DFT results

TiCo4In (F-43m, no. 216) was studied in r²SCAN, where its energy of formation equals -0.12 eV/atom.
Within r²SCAN, CsK2LiGe3Si (Pnma, no. 62) is found to have an energy of formation of -0.29 eV/atom.
PbZrCl6 (C2/m, no. 12) was studied in r2SCAN+rVV10, where its energy of formation equals -1.87 eV/atom.
Within DFT-LDA, NbTi3Sb2P2 (P3m1, no. 156) (remark: doubtful: it includes the strain energy of another functional's geometry) is found to have an energy of formation of -0.92 eV/atom.
ScMg3TiSb4 (C2, no. 5) was studied in r2SCAN+rVV10, where its energy of formation equals -0.58 eV/atom.
TiVCr4 (F-43m, no. 216) was studied in MACE-MPA-0 (machine-learned potential), where its energy of formation equals -0.04 eV/atom.
Within r²SCAN, Pb2SeTe (P4/nmm) is found to have an energy of formation of -0.57 eV/atom.
SnPbInI7 (Cm, no. 8) was studied in PET-OMAD-S (machine-learned potential), where its energy of formation equals -0.69 eV/atom.
Within r2SCAN+D3(BJ)-ATM, a nanosheet of Hf4ZrSe8Te2 (Cm, no. 8) (1 layer) (remark: doubtful: it includes the strain energy of another functional's geometry) is found to have an energy of formation of -1.37 eV/atom.
tantalum(V) nitride (Cmcm, no. 63) was studied in HSE, where its energy of formation equals -1.15 eV/atom. In the lab, it shows a formation enthalpy of -849.8 kJ/mol (powder, high-temperature oxide melt drop solution calorimetry).
ZnZrN (P3m1) was studied in r²SCAN, where its energy of formation equals -1.01 eV/atom.
LiScPdGe (P4222, no. 93) was studied in PET-OMat-S (machine-learned potential), where its energy of formation equals -0.49 eV/atom.
Sc2RuZn2 (I4/mmm, no. 139) was studied in r²SCAN, where its energy of formation equals -0.46 eV/atom.
CuAu5Bi (P4/mmm, no. 123) was studied in r²SCAN, where its energy of formation equals 0.05 eV/atom.
calcium thioaluminate (Pnma, no. 62) was studied in r²SCAN, where its energy of formation equals -1.61 eV/atom.
V3Cr2Co (P4/mmm, no. 123) was studied in r²SCAN, where its energy of formation equals -0.04 eV/atom.
LaB12H12 (P31c, no. 159) was studied in r²SCAN, where its energy of formation equals -0.31 eV/atom.
Within r²SCAN, In3AlPSb3 (P3m1, no. 156) is found to have an energy of formation of -0.21 eV/atom.
BaW2O4(PO4)2 (P21/c, no. 14) was studied in r²SCAN, where its energy of formation equals -2.55 eV/atom.
Within r2SCAN0, lanthanum copper oxyselenide (P4/nmm, no. 129) is found to have an energy of formation of -2.38 eV/atom.
CrFeIr2 (Pmm2, no. 25) was studied in r²SCAN, where its energy of formation equals -0.19 eV/atom.
NpI3Cl (Cmcm, no. 63) was studied in r2SCAN+rVV10, where its energy of formation equals -1.34 eV/atom.
CuZn7 (P-6m2, no. 187) was studied in r²SCAN, where its energy of formation equals -0.04 eV/atom.
Within OFR2, La2TaNb3Ir4 (C222, no. 21) is found to have an energy of formation of -0.61 eV/atom.